Computed values

Task: estimate the RPA+ on r2SCAN's orbitals result for Si migration by the interstitial mechanism in MoS2 (bulk 2H, charge 0) (remark: r2SCAN's gap at that k-point is only 0.16 eV in one structure, and the RPA is unsure at small gaps; this method missed its lab check).
Answer: (0 0 1) in-plane migration barrier 0.76 eV

Task: estimate the r2SCAN+rVV10 with HSE06 band edges result for the hydrogen interstitial (H_i) in CsNb4Br11 (space group Pmma) (in the growth limit that most favours this defect).
Answer: formation energy (E_F = E_g/2) 1.18 eV

Q: What does r2SCAN+rVV10 give for amorphous Se50Si20S16Ge14 (remark: a learned potential made the glass; this method failed its lab check; its conductivities tend to be low)?
A: The thermal conductivity at 600 K from Allen-Feldman theory is 0.154 W m⁻¹ K⁻¹.

Q: What does r2SCAN+rVV10 give for PdSO3 (space group P2_1/m)?
A: The ΔE_f is -1.0 eV/atom.

Q: What does r2SCAN give for Ba4Ti11O26 (space group P1)?
A: The longitudinal e_max is 1.19 C m⁻², the effective d_33 along the optimum direction is 6.6 pC/N, the maximum shear piezoelectric response d_shear is 10.9 pC/N, the absolute hydrostatic piezoelectric constant d_h is 5.7 pC/N, the max. longitudinal piezo voltage constant g is 22.2 mV m/N and the highest thickness coupling coefficient k_t² is 1.9 %.

Q: What does r2SCAN give for Pd3Pt2Au (space group P4/mmm)?
A: The magnetisation μ_0M is 0.15 T and the spin polarization at E_F is -8 %.

Q: What does r2SCAN give for TbCuPb (space group P6_3mc)?
A: The PDOS(E_F) of terbium 5d orbitals per eV per atom of Tb is 0.23, the PDOS(E_F) of copper 3d orbitals per eV per atom of Cu is 0.033, the PDOS(E_F) of lead 6s orbitals per eV per atom of Pb is 0.003 and the PDOS(E_F) of lead 6p orbitals per eV per atom of Pb is 0.072.

Task: estimate the HSE06 result for C12H14AgN7O3 (space group C2/c).
Answer: calculated band gap 3.2 eV

Q: What does rev-vdW-DF2 give for MoReIrGe (space group F-43m)?
A: The mean atomic volume is 15 Å^3/atom.

Task: estimate the r2SCAN+rVV10 result for Tl3Bi2NpS6 (space group C2/m).
Answer: largest sphere-integrated spin magnetisation 3.65 μB

Task: estimate the r2SCAN and r2SCAN+rVV10 result for In2GeTe4 (space group I-4) (remark: signs depend on the cell's orientation).
Answer: Pockels tensor component r51 -24.2 pm/V, Pockels tensor component r41 12.9 pm/V, Pockels tensor component r13 -9.02 pm/V and Pockels tensor component r63 -1.82 pm/V

When Bi2O2Se (I4/mmm) is measured, the formation enthalpy is -437.7 kJ/mol (298 K, temperature dependence of measured decomposition pressure).
Q: What does vdW-DF-cx give for Bi2O2Se (space group I4/mmm)?
A: The ΔE_f is -1.1 eV/atom.

Task: estimate the r2SCAN result for Ca3Au7Si4 (space group Imm2).
Answer: PDOS(E_F) of calcium 3d orbitals per eV per atom of Ca 0.28, PDOS(E_F) of gold 5d orbitals per eV per atom of Au 0.097 and PDOS(E_F) of silicon 3p orbitals per eV per atom of Si 0.39

In the lab, Cu2ZnGeSe4 (I-4) shows a = 5.603, c = 11.045 Å (kesterite).
Task: estimate the OFR2 result for Cu2ZnGeSe4 (space group I-4).
Answer: unit-cell parameter a 5.559 angstrom and unit-cell edge length c 11.045 angstrom

Measurements on KBO2 (R-3c) find a formation enthalpy of -981.6 kJ/mol (298.15 K).
Task: estimate the RPA result for KBO2 (space group R-3c) (on the r2SCAN structure).
Answer: ΔE_f -2.5 eV/atom

Task: estimate the r2SCAN result for CaRh6In5 (space group Cmmm) (remark: metallic, and in good metals electrons carry most of the heat).
Answer: B/G 2.18, longitudinal sound velocity 4.89 km s⁻¹, transverse sound velocity 2.61 km s⁻¹, average elastic wave velocity v_m 2.91 km s⁻¹, θ_Debye 338 K and minimum phonon thermal conductivity 0.86 W m⁻¹ K⁻¹

Q: What does r2SCAN give for V2GaN (space group R3m)?
A: The mean atomic volume is 12 Å^3/atom.

Q: What does r2SCAN+rVV10 give for NaAc2USe6 (space group R3)?
A: The absolute local spin moment on U including SOC is 1.19 μB.

Task: estimate the r2SCAN result for Ca3PdZn3 (space group C2/m).
Answer: hyperbolic window width 0.00 eV and average interband dielectric loss factor ε″ over the 800–2500 nm band 36

Q: What does r2SCAN+rVV10 give for Ba2Sr6YbS9 (space group P-31m)?
A: The net magnetic moment μ is 0.0 Bohr magnetons per atom.

Task: estimate the r2SCAN+rVV10 shifted to the HSE06 gap result for CrPSe2S2 (space group C2/m).
Answer: RI at 589 nm (4° from the c axis) 2.88, refractive index n_b at 589 nm 3.46 and refractive index at 589 nm nearly parallel to a* 3.66

Task: estimate the HISS result for Au2AgZn (space group P4/mmm) (at p = 3 GPa).
Answer: lowest ω_opt(Γ) (< 0 if imaginary) 71.67 cm⁻¹

Task: estimate the a learned potential result for amorphous Se47.2S32.8As20.
Answer: density 3.485 g/cc, number density n 33.430 atoms/nm³ and ⟨r⟩ 2.203

Measurements on InS (Pnnm) find a volume of 23.29 Å³/atom (diffraction).
Q: What does r2SCAN give for InS (space group I4/mmm)?
A: The mean atomic volume is 29 Å^3/atom.